Computed values

crystal	symmetry	method	remark	result	measured
tetragonal URu₂Si₂ (uranium ruthenium silicide)	I4/mmm, no. 139	DFT-PBE	-	maximum on-site magnetic moment 1.82 μ_B; μ_0M 0.00 T; Fermi-level spin polarization magnitude 0.0 %; ferromagnetic stabilization energy relative to the lowest competing magnetic order -16 meV per magnetic atom	ordered moment 0.03 μB (CeCu2Si2 type, for U)
tetragonal CsMn₂As₂ (cesium manganese arsenide)	I4/mmm, no. 139	DFT (r2SCAN)	-	maximum on-site magnetic moment 3.79 μ_B; μ_0M 0.00 T; Fermi-level spin polarization magnitude 0.0 %; ferromagnetic stabilization energy relative to the lowest competing magnetic order -178 meV per magnetic atom	-
rhombohedral LiMnVO₅ (lithium manganese vanadium oxide)	R32, no. 155	r2SCAN+U	-	maximum on-site magnetic moment 2.48 μ_B; μ_0M 0.00 T; ferromagnetic stabilization energy relative to the lowest competing magnetic order -1 meV per magnetic atom	-
orthorhombic Pu-Pt-Au compound PuPtAu	Imma, no. 74	DFT-PBE	-	maximum on-site magnetic moment 5.28 μ_B; μ_0M 1.11 T; Fermi-level spin polarization magnitude 92 %; ferromagnetic stabilization energy relative to the lowest competing magnetic order 11 meV per magnetic atom	-
Mn2PtTe3I2	P-3m1	r2SCAN+rVV10	-	maximum on-site magnetic moment 4.44 μ_B; μ_0M 0.00 T; Fermi-level spin polarization magnitude 0.0 %; ferromagnetic stabilization energy relative to the lowest competing magnetic order -86 meV per magnetic atom	-
tetragonal CrSrO₃	-	r2SCAN+U	-	maximum on-site magnetic moment 1.62 μ_B; μ_0M 0.00 T; ferromagnetic stabilization energy relative to the lowest competing magnetic order -62 meV per magnetic atom	ordered moment 0.8 μB (tetragonal perovskite, for Cr, minority tetragonal phase)
orthorhombic Mn₃PdB₄ (manganese palladium boride)	Pmmn, no. 59	DFT (r2SCAN)	-	maximum on-site magnetic moment 2.45 μ_B; μ_0M 1.13 T; Fermi-level spin polarization magnitude 5 %; ferromagnetic stabilization energy relative to the lowest competing magnetic order 5 meV per magnetic atom	-
tetragonal Cr₂TeSe	P4/mmm, no. 123	DFT (r2SCAN)	-	maximum on-site magnetic moment 3.81 μ_B; μ_0M 1.09 T; Fermi-level spin polarization magnitude 100 %; ferromagnetic stabilization energy relative to the lowest competing magnetic order 24 meV per magnetic atom	-
monoclinic La-Ho-Ni compound LaHo₂Ni₂	C2/m, no. 12	DFT (r2SCAN)	4f moments left out; the magnetic order is undecided	maximum on-site magnetic moment 0.05 μ_B; μ_0M 0.03 T; Fermi-level spin polarization magnitude 10 %; ferromagnetic stabilization energy relative to the lowest competing magnetic order 2.8 meV per magnetic atom	-
cubic V-Rh-Zn compound VRh₂Zn	Fm3̄m, no. 225	DFT-PBE	-	maximum on-site magnetic moment 0.54 μ_B; μ_0M 0.16 T; Fermi-level spin polarization magnitude 58 %; ferromagnetic stabilization energy relative to the lowest competing magnetic order 9 meV per magnetic atom	-
monoclinic Cu₂MnFeS₄ (copper manganese iron sulfide)	Pm, no. 6	DFT (r2SCAN)	-	maximum on-site magnetic moment 3.87 μ_B; μ_0M 0.00 T; Fermi-level spin polarization magnitude 0.0 %; ferromagnetic stabilization energy relative to the lowest competing magnetic order -168 meV per magnetic atom	-
orthorhombic K₄ScCr₂F₁₂ (potassium scandium chromium fluoride)	Fdd2, no. 43	r2SCANh	-	maximum on-site magnetic moment 3.10 μ_B; μ_0M 0.00 T; ferromagnetic stabilization energy relative to the lowest competing magnetic order -7 meV per magnetic atom	-
cubic ThNaPo₂	Fm3̄m, no. 225	r2SCAN+rVV10	-	maximum on-site magnetic moment 0.44 μ_B; μ_0M 0.09 T; Fermi-level spin polarization magnitude 88 %; ferromagnetic stabilization energy relative to the lowest competing magnetic order 10 meV per magnetic atom	-
Ca3CoMnO6	C2/c	r2SCAN+U	-	maximum on-site magnetic moment 2.57 μ_B; μ_0M 0.00 T; ferromagnetic stabilization energy relative to the lowest competing magnetic order -8 meV per magnetic atom	-
monoclinic MnNH₃S	P2₁/m, no. 11	r2SCAN+rVV10	-	maximum on-site magnetic moment 3.88 μ_B; μ_0M 0.00 T; ferromagnetic stabilization energy relative to the lowest competing magnetic order -220.5 meV per magnetic atom	-
rhombohedral Hg₂Ni₃F₁₂ (mercury nickel fluoride)	R3̄, no. 148	r2SCAN+U	-	maximum on-site magnetic moment 1.74 μ_B; μ_0M 0.00 T; ferromagnetic stabilization energy relative to the lowest competing magnetic order -1 meV per magnetic atom	-
orthorhombic Ca₂CuSi (calcium copper silicide)	Amm2, no. 38	DFT (r2SCAN)	-	maximum on-site magnetic moment 0.01 μ_B; μ_0M 0.01 T; Fermi-level spin polarization magnitude 7 %	-
hexagonal MgMn₆P₄ (magnesium manganese phosphide)	P6̄m2, no. 187	DFT-PBE	-	maximum on-site magnetic moment 1.90 μ_B; μ_0M 0.00 T; Fermi-level spin polarization magnitude 0.0 %; ferromagnetic stabilization energy relative to the lowest competing magnetic order -6 meV per magnetic atom	-
CoFeVO4	Imma	DFT (r2SCAN)	the magnetic order is undecided	maximum on-site magnetic moment 3.77 μ_B; μ_0M 0.00 T; Fermi-level spin polarization magnitude 100 %; ferromagnetic stabilization energy relative to the lowest competing magnetic order -134 meV per magnetic atom	-
orthorhombic Mn₆OF₁₁	Amm2, no. 38	r2SCAN+U	-	maximum on-site magnetic moment 4.27 μ_B; μ_0M 0.00 T; ferromagnetic stabilization energy relative to the lowest competing magnetic order -8 meV per magnetic atom	-
tetragonal K₃NiO₄ (potassium nickel oxide)	I4̄2m, no. 121	DFT (r2SCAN)	-	maximum on-site magnetic moment 2.14 μ_B; μ_0M 0.39 T; ferromagnetic stabilization energy relative to the lowest competing magnetic order 2 meV per magnetic atom	-
orthorhombic NbVB₄ (niobium vanadium boride)	Immm, no. 71	DFT (r2SCAN)	-	maximum on-site magnetic moment 0.73 μ_B; μ_0M 0.00 T; Fermi-level spin polarization magnitude 0.0 %; ferromagnetic stabilization energy relative to the lowest competing magnetic order -14 meV per magnetic atom	-
monoclinic Ba₂Mn₃O₈ (barium manganese oxide)	C2/m, no. 12	DFT (r2SCAN)	-	maximum on-site magnetic moment 2.51 μ_B; μ_0M 0.00 T; ferromagnetic stabilization energy relative to the lowest competing magnetic order -25 meV per magnetic atom	-
rhombohedral CuCrSe₂ (copper chromium selenide)	R3m, no. 160	r2SCAN+rVV10	-	maximum on-site magnetic moment 2.93 μ_B; μ_0M 0.00 T; ferromagnetic stabilization energy relative to the lowest competing magnetic order -3 meV per magnetic atom	-
orthorhombic BaMnAs₂ (barium manganese arsenide)	Cmcm, no. 63	DFT (r2SCAN)	-	maximum on-site magnetic moment 3.96 μ_B; μ_0M 0.00 T; Fermi-level spin polarization magnitude 0.0 %; ferromagnetic stabilization energy relative to the lowest competing magnetic order -342 meV per magnetic atom	-
tetragonal CdScCrO₄ (cadmium scandium chromium oxide)	P4̄m2, no. 115	DFT (r2SCAN)	-	maximum on-site magnetic moment 2.43 μ_B; μ_0M 0.00 T; ferromagnetic stabilization energy relative to the lowest competing magnetic order -1 meV per magnetic atom	-
hexagonal CsMnF₄ (cesium manganese fluoride)	P6̄2m, no. 189	r2SCAN+U+rVV10	-	maximum on-site magnetic moment 3.24 μ_B; μ_0M 0.00 T; ferromagnetic stabilization energy relative to the lowest competing magnetic order -26.7 meV per magnetic atom	CsMnF4 (P4/n): ordered moment 4 μB (for Mn, 2.2 K, neutron powder diffraction)
Gd6Mg2Zn	I4/mmm	DFT-PBE	-	maximum on-site magnetic moment 7.27 μ_B; μ_0M 2.03 T; Fermi-level spin polarization magnitude 28 %; ferromagnetic stabilization energy relative to the lowest competing magnetic order 5 meV per magnetic atom	-
NbMnBe	Pnma	DFT (r2SCAN)	-	maximum on-site magnetic moment 2.96 μ_B; μ_0M 0.00 T; Fermi-level spin polarization magnitude 0.0 %; ferromagnetic stabilization energy relative to the lowest competing magnetic order -153 meV per magnetic atom	-
tetragonal Cr₄O₅ (chromium oxide)	I4̄m2, no. 119	DFT (r2SCAN)	-	maximum on-site magnetic moment 2.63 μ_B; μ_0M 0.00 T; Fermi-level spin polarization magnitude 0.0 %; ferromagnetic stabilization energy relative to the lowest competing magnetic order -140 meV per magnetic atom	-
monoclinic Mn₃Br₅ (manganese bromide)	Pm, no. 6	PBE+U	the magnetic order is undecided	maximum on-site magnetic moment 4.62 μ_B; μ_0M 0.24 T; ferromagnetic stabilization energy relative to the lowest competing magnetic order -79 meV per magnetic atom	-
tetragonal Gd₃MgH₄ (gadolinium magnesium hydride)	P4/mmm, no. 123	DFT (r2SCAN)	the magnetic order is undecided	maximum on-site magnetic moment 6.95 μ_B; μ_0M 0.71 T; Fermi-level spin polarization magnitude 24 %; ferromagnetic stabilization energy relative to the lowest competing magnetic order -16 meV per magnetic atom	-